| compound | space group | system | theory | remark | result | expt. |
|---|---|---|---|---|---|---|
| Zn3MgNaP3 | No. 160 | - | PBEsol | - | volume 18.9 Å³ per atom | - |
| Ti2HfThO8 | No. 82 | - | r2SCAN | - | density 7.43 g/cm³; energy above competing phases 56 meV/atom; cohesive energy 7.31 eV/atom | - |
| HgBaO2 | No. 166 | - | r2SCAN+rVV10 | - | formation energy -1.79 eV per atom | - |
| V2TiCN2 | No. 187 | - | PBEsol | - | lowest optical phonon at the zone centre (negative if imaginary) 193.8 cm⁻¹ | - |
| ScInN2 | C2/m | neutral Sc vacancy, 32-atom cell | PBEsol | doubtful: the moment doesn't fit the electron count, so bands are partly filled on this k-mesh | net spin moment of the cell 1.707 μB; largest spin moment on one atom 0.201 μB | - |
| LiY2AgO4 | C2 | - | r2SCAN | - | density 5.38 g/cm³; energy above competing phases 93 meV/atom; cohesive energy 5.75 eV/atom | - |
| Sr6Si2NH | No. 87 | - | HSE06 | - | calculated band gap 0.97 eV | - |
| LiAu4 | I4/m | - | r2SCAN | - | density 15.76 g/cm³; energy above competing phases 17 meV/atom; cohesive energy 3.33 eV/atom; states at Fermi level 0.24 per eV per atom | - |
| CoCs3I5 | No. 225 | - | PBE | - | volume 59.8 Å³ per atom | CoCs3I5 (Pnma): volume 47.30 Å³/atom (diffraction) |
| CuBeGe3As5 | P1 | - | r2SCAN | - | calculated least direct gap 0.57 eV | - |
| CuSr2LiH6 | No. 225 | - | r2SCAN+rVV10 | - | density 3.93 g/cm³; energy above competing phases 21 meV/atom; cohesive energy 2.87 eV/atom | - |
| SrBaNH | No. 160 | - | DD-r2SCANH with spin-orbit coupling | - | calculated band gap 2.77 eV | - |
| RuCr3Li2O8 | No. 160 | - | r2SCAN | - | density 4.76 g/cm³; energy above competing phases 1 meV/atom; cohesive energy 5.16 eV/atom | - |
| RhBe2 | Cmcm | - | PBEsol | - | calculated band gap 0.00 eV | RhBe2 (phase not stated): band gap 0 eV (a metal, no gap) |
| Ga18In18N36:Cd (thickness 600 nm, background doping 1e17 cm⁻³) | - | - | VASP (PBE) | - | level above the valence edge 0.2221 eV; log10 of the SRH lifetime -4.63 s; solar efficiency 21.1 % | - |
| AlLi3Cl6 | No. 146 | - | time-dependent LDA | - | main peak of electron energy loss by TDDFT 19.2 eV | - |
| tungsten diselenide | No. 156 | - | PBE | - | formation energy -0.42 eV per atom | WSe2 (P63/mmc): formation enthalpy -185.3 kJ/mol (298 K) |
| Ti2N2ClBr | Pmm2 | sheet, 3 layers | PBE+D3(BJ) | - | cleavage energy 0.30 J/m² | - |
| zinc chloride | No. 166 | - | rev-vdW-DF2 | - | net magnetic moment 0.00 μB per atom | - |
| rock-salt barium telluride | No. 225 | -1.5% axial strain in the [110] direction | WC | doubtful | mean electron effective mass 0.35 electron masses | - |
| Ta2SnZnO8 | No. 3 | - | HSE06 | - | calculated least direct gap 5.10 eV | - |
| CuOsSc2 | No. 225 | - | r2SCAN | - | bulk modulus 136 GPa | - |
| tetragonal Mo2B | I4/mcm | (112) surface | r2SCAN+rVV10 | - | surface energy 3.61 J/m² | - |
| LiRbF2 | No. 64 | - | PBE | - | density 3.24 g/cm³; energy above competing phases 2 meV/atom; cohesive energy 3.97 eV/atom | - |